DFT results

r2SCAN+rVV10 gives CaMo6Te8 (R-3) a volume of 24.9 Å³ per atom.
r2SCAN meta-GGA gives intermetallic Cr2WCo5 (Cmmm, no. 65) (remark: doubtful) a volume of 11.7 Å³ per atom.
r2SCAN+rVV10 gives Ba2S (P4/nmm) a volume of 43.4 Å³ per atom.
r2SCAN meta-GGA predicts that intermetallic MgCoPd6 (P4/mmm, no. 123) has a volume of 14.7 Å³ per atom.
r2SCAN+U predicts that Fe9O10 (P-1) has a volume of 10.4 Å³ per atom.
optPBE-vdW predicts that Ti2CuSn (P4/mmm) has a volume of 16.9 Å³ per atom.
PET-OMat-S (machine-learned potential) predicts that scandium sulfide (Sc3S4) (C2/m, no. 12) ((010) biaxial strain, ε = -0.75%) has a volume of 20.0 Å³ per atom.
HSEsol predicts that intermetallic ScTiZr6Cu4 (I4mm, no. 107) has a volume of 18.4 Å³ per atom.
r2SCAN meta-GGA gives Y5IrZn4 (P4/mmm) a volume of 22.1 Å³ per atom.
r2SCAN+rVV10 gives barium titanium selenide (BaTiSe3) (Cmc21, no. 36) a volume of 25.8 Å³ per atom.
HSE12 gives rubidium lithium gold hydride (Rb2LiAuH6) (I4/mmm, no. 139) a volume of 16.4 Å³ per atom.
rVV10 gives vanadium molybdenum selenide (V2MoSe6) (P1, no. 1) (ordered Cm structure) a volume of 21.1 Å³ per atom.
r2SCAN-L gives KN4NaTiW (I-4, no. 82) a volume of 16.0 Å³ per atom.
DFT (PBEsol) gives intermetallic AuIn (P4/mmm, no. 123) a volume of 19.9 Å³ per atom.
r2SCAN meta-GGA predicts that Rh3PtBi4 (P2/m) has a volume of 21.5 Å³ per atom.
DFT (PBEsol) predicts that palladium arsenide (PdAs2) (Pa-3, no. 205) has a volume of 17.9 Å³ per atom. As measured, it has a volume of 17.87 Å³/atom (diffraction).